{"compound": "YPt4Ga", "space_group": "#63", "method": "r²SCAN", "mean atomic volume [A^3/atom]": 17.2}
{"compound": "C24H18NPS", "space_group": "#2", "system": "at 1 GPa", "lab value": "C24H18NPS (P-1) at ambient pressure: volume = 10.67 Å³/atom (293 K, diffraction)", "method": "r2SCAN+D3(BJ)", "mean atomic volume [A^3/atom]": 9.5}
{"compound": "SrMgSn", "space_group": "#62", "lab value": "volume = 29.35 Å³/atom (diffraction)", "method": "r²SCAN", "mean atomic volume [A^3/atom]": 29.6}
{"compound": "NiAs-type CrTe", "space_group": "P63/mmc", "lab value": "volume = 21.31 Å³/atom (diffraction)", "method": "GGA-PBEsol", "mean atomic volume [A^3/atom]": 20.9}
{"compound": "SrCu2InS4", "space_group": "#121", "method": "r²SCAN", "mean atomic volume [A^3/atom]": 20.9}
{"compound": "Ba5GaRh2O11", "space_group": "#62", "method": "r²SCAN", "mean atomic volume [A^3/atom]": 16.0}
{"compound": "Ba2Pd3ZnGa4", "space_group": "P-4m2", "method": "r²SCAN", "mean atomic volume [A^3/atom]": 21.5}
{"compound": "Sc6GaP2Se3", "space_group": "C2/m", "method": "r²SCAN", "mean atomic volume [A^3/atom]": 20.0}
{"compound": "ordered Zr0.5Ti0.5O2", "space_group": "#31", "system": "2/2 superlattice", "method": "MACE-MPA-0 (machine-learned potential)", "mean atomic volume [A^3/atom]": 13.6}
{"compound": "Bi2MoO5", "space_group": "#1", "method": "r2SCAN+rVV10", "mean atomic volume [A^3/atom]": 15.2}
{"compound": "Nb2CSi", "space_group": "Imm2", "method": "GGA-PBEsol", "mean atomic volume [A^3/atom]": 12.9}
{"compound": "YAgSi", "space_group": "#194", "method": "OFR2", "mean atomic volume [A^3/atom]": 20.2}
{"compound": "CaCl2-type CaBr2", "space_group": "Pnnm", "lab value": "volume = 32.74 Å³/atom (diffraction)", "method": "r2SCAN+rVV10", "mean atomic volume [A^3/atom]": 32.1}
{"compound": "Cs2ThBr5I", "space_group": "#107", "system": "uniaxial [100] strain of +1.6%", "method": "GGA-PBEsol", "mean atomic volume [A^3/atom]": 40.3}
{"compound": "Ba3Al3Si2", "space_group": "Cmcm", "method": "r²SCAN", "mean atomic volume [A^3/atom]": 29.9}
{"compound": "Ba2IrZnSe6", "space_group": "#225", "method": "GGA-PBEsol", "mean atomic volume [A^3/atom]": 24.9}